monoclinic BiMgO3 (bismuth magnesium oxide) (P2_1/c, monoclinic), (001) surface plane, outermost layer O, subsurface O and 2 Bi, from the bulk band edges by r2SCAN -> CBM depth below vacuum 3.17 eV
monoclinic Hg2As3Cl (C2/c, monoclinic) by HSE06 -> calculated direct band gap 1.91 eV, calculated electronic band gap Eg with SOC included 1.54 eV, calculated lowest direct bandgap including spin-orbit interaction 1.91 eV
rhombohedral ordered Hg0.2Zn0.8Te (R3m, rhombohedral) by r2SCAN -> lowest Γ-point phonon frequency excluding acoustic modes (imaginary reported as negative) 20.97 cm-1
rhombohedral La3Rh8Sn intermetallic (R3m, rhombohedral) by r2SCAN -> DOS(EF) (with SOC) 0.72 per eV per atom
Sc4As3Se (Pm-3m) by LDA (remark: without LO-TO splitting) -> top zone-centre optical mode 266 cm-1
orthorhombic Zr6O2N (Pnnm, orthorhombic), (001) surface plane by r2SCAN -> work function φ 2.94 eV
monoclinic Rb3NdTm2Te6 (rubidium neodymium thulium telluride) (C2/m, monoclinic) by r2SCAN+rVV10 shifted to the HSE06 gap -> refractive index n for 589 nm light polarised normal to (001) 2.56, index of refraction along b at a wavelength of 589 nm 2.84, refractive index n along [100] at λ = 589 nm 2.84
film of cubic HfO2(110) on cubic CsPbBr3(110) by r2SCAN+rVV10 -> W_sep 0.720 J/m^2, shortest interfacial contact distance 2.55 Å, interface dipole potential -1.56 eV
tetragonal Th2Pt4BeSi3 (thorium platinum beryllium silicide) (P-4m2, tetragonal) by r2SCAN -> real part of the relative permittivity at 633 nm 0.83, ε2 at 633 nm 13
BaSi2-type barium digermanide, Sb at the Ge position (SbGe), site 4c at 0.42 0.25 0.59 by r2SCAN with HSE06 band edges -> donor level (+1/0) above Ev 0.93 eV, donor level (+1/0) below Ec 0.06 eV
triclinic AgVICl6 (P1, triclinic) by r2SCAN+rVV10 shifted to the HSE06 gap -> n (λ = 589 nm, E at 47° to c) 2.09, refractive index at 589 nm for light polarized at 37° to a 2.32, principal refractive index at 589 nm (49° from b) 2.83
cubic silver (Fm-3m, cubic), +1% uniaxial strain along [110] by PBEsol -> volume per atom 16.7 Å3/atom; vs expt.: unstrained Ag (Fm-3m): volume 16.87 Å³/atom (diffraction)
triclinic Na3EuTi2Nb2O12 (P1, triclinic) by r2SCAN -> hole effective mass along a direction 3° from [1−10] 7.0 m_e, hole effective mass along a direction 14° from [110] 11 m_e, hole eff. mass (14° from c) 15 m_e
trigonal KNiAu3(CN)6 (P312, trigonal) by r2SCAN -> absolute value of the nuclear quadrupole coupling constant of nitrogen 3.04 MHz, highest nuclear quadrupole resonance frequency of nitrogen 2.32 MHz
triclinic C10H11N3O3 (P-1, triclinic) by r2SCAN+rVV10 -> Bader partial charge averaged over C sites 0.36 e, Bader partial charge averaged over H sites 0.07 e, Bader partial charge averaged over O sites -0.72 e, Bader partial charge averaged over N sites -0.75 e
Ag2Al2SeS3 (C2), S on Al's site by r2SCAN with HSE06 band edges -> donor level (+1/0) above Ev 0.70 eV, donor level (+1/0) below Ec 2.21 eV, acceptor level (0/−1) above Ev 1.25 eV, acceptor level (0/−1) below Ec 1.66 eV, double acceptor level (−1/−2) above Ev 2.25 eV, double acceptor level (−1/−2) below Ec 0.66 eV
film of trigonal CdAs2O6(10-11) on cubic K2Se(110) by r2SCAN+rVV10 -> W_sep 0.807 J/m^2, shortest interfacial contact distance 2.43 Å, interface dipole potential 2.36 eV
pyrite-type CdS2, O at the S position (OS) by r2SCAN with HSE06 band edges (remark: further charges may be stable) -> transition level (0/−2) above Ev 1.14 eV, transition level (0/−2) below Ec 1.06 eV
Y3InSe5 (P2/m) by HSE06 -> calculated direct band gap 1.19 eV
monoclinic PZO (Cm, monoclinic), p-type conduction by HSE06 with spin–orbit coupling -> peak thermoelectric power factor per relaxation time at 300 K 8.9 ×10¹⁰ W/(m K² s), peak thermoelectric power factor per relaxation time at 600 K 29 ×10¹⁰ W/(m K² s), peak thermoelectric power factor per relaxation time at 900 K 49 ×10¹⁰ W/(m K² s)
LiPaBr6 (C2) by r2SCAN+rVV10 shifted to the HSE06 gap -> threshold energy for direct absorption of 1 per micrometer 3.57 eV, calculated absorption onset relative to the band gap 0.29 eV, threshold energy for direct absorption of 10 per micrometer 3.68 eV, direct contribution to the absorption coefficient at 589 nm 0.00 per μm, photovoltaic efficiency limit of a 0.5 μm film from direct optical transitions 1.1 %
monoclinic Rb3LaTm2S6 (rubidium lanthanum thulium sulfide) (C2/m, monoclinic) by r2SCAN+rVV10 (remark: 4f levels left out) -> E_hull 11 meV atom⁻¹, ρ 4.66 g/cm³
Ge0.58Si0.42O2 glass by r2SCAN+rVV10 (remark: a learned potential made the glass) -> average Ge Born effective charge Z* 3.22 e, average O Born effective charge Z* -1.62 e, average Si Born effective charge Z* 3.28 e
monoclinic Cu2CdSnTeSe3 (Cm, monoclinic), H interstitial defect (H_{i}) by r2SCAN+rVV10 with HSE06 band edges (remark: further charges may be stable) -> transition level (+1/−1) above Ev 0.58 eV, transition level (+1/−1) below Ec 0.02 eV